Computed values

[r2SCAN+rVV10] C12H14N2O3S (P-1): volume = 9.1 Å³/atom
[DFT-r2SCAN] hexagonal N3 Ta1 Ti2 (#194): volume = 9.9 Å³/atom
[r2SCAN+rVV10] monoclinic Te8 Zr5 (#12): volume = 29.1 Å³/atom
[DFT-r2SCAN] orthorhombic Ir1 La1 Rh1 (#74): volume = 18.9 Å³/atom
[rSCAN] GaAlSTeSe (P1), -1% biaxial strain in the (100) plane: volume = 26.3 Å³/atom
[DFT-PBEsol] hexagonal Al3 Au1 Ca3 Ge2 (#189): volume = 20.2 Å³/atom
[DFT-PBEsol] orthorhombic P3 S1 Sc4 (#65), -1.6% biaxial strain in the (100) plane: volume = 17.5 Å³/atom
[DFT-PBEsol] Y2SiS (I41/amd): volume = 22.2 Å³/atom
[DFT-r2SCAN] MgHf4InC2 (P-6m2): volume = 17.9 Å³/atom
[DFT-r2SCAN] antifluorite lithium oxide: volume = 8.2 Å³/atom; vs experiment: volume 8.19 Å³/atom (diffraction)
[DFT (LDA)] monoclinic Ge2 S1 Te1 (#8): volume = 22.5 Å³/atom
[DFT-HSE06] tetragonal Ag1 Al2 Cu1 S4 (#121): volume = 19.9 Å³/atom
[DFT (LDA)] monoclinic Br2 F2 Pb1 Sn1 (#6): volume = 24.4 Å³/atom
[r2SCAN+U] Ca3Ni3(AsO4)4 (P21/c): volume = 13.2 Å³/atom
[mBEEF] rhombohedral Be1 Hg3 S3 Te1 (#160), -1.6% uniaxial strain along [1-100]: volume = 24.9 Å³/atom
[DFT-r2SCAN] Cr5RuRh6 (Immm): volume = 13.6 Å³/atom
[DFT-PBEsol] CdPtAu6 (I4/mmm): volume = 16.9 Å³/atom
[DFT-r2SCAN] alpha-barium pentafluoroaluminate: volume = 13.4 Å³/atom; vs experiment: volume 13.55 Å³/atom (diffraction)
[HSE12] CrCu2Pd (P4/mmm): volume = 13.9 Å³/atom
[DFT-r2SCAN] orthorhombic In1 Nb1 Sn1 (#63): volume = 20.8 Å³/atom
[DFT-HSE06] cubic Cu4 Nb1 Rh1 (#216), at 9 GPa: volume = 12.2 Å³/atom
[PET-OMat-S+D3(BJ) (machine-learned potential)] trigonal Bi5 S4 Sb1 Te5 (#156), +1% biaxial strain in the (0001) plane: volume = 29.9 Å³/atom
[DFT-r2SCAN] cubic Pt1 Rh1 Sc2 (#225): volume = 17.1 Å³/atom
[DFT-r2SCAN] BaIrRhO6 (P312): volume = 15.0 Å³/atom
[DFT-r2SCAN] trigonal Mg1 Sn1 Te2 (#156): volume = 34.3 Å³/atom
[DFT-r2SCAN] triclinic Ga2 S2 Se2 Zn1 (#1): volume = 22.6 Å³/atom
[r2SCAN0] HfSiO4 (I41/amd): volume = 10.6 Å³/atom; vs experiment: volume 10.73 Å³/atom (diffraction)
[rVV10] Pb4Hg2Se5Te (P-3m1): volume = 29.5 Å³/atom
[DFT-r2SCAN] monoclinic Ag1 B1 Se2 (#9): volume = 23.3 Å³/atom
[DFT-PBEsol] orthorhombic Ag5 Al6 (#71), at 4.5 GPa: volume = 16.1 Å³/atom
[DFT-r2SCAN] Li2SrAu2Sb2 (R-3m): volume = 23.2 Å³/atom
[MACE-MPA-0+D3(BJ) (machine-learned potential)] orthorhombic Al3 As3 In1 P1 (#25): volume = 23.3 Å³/atom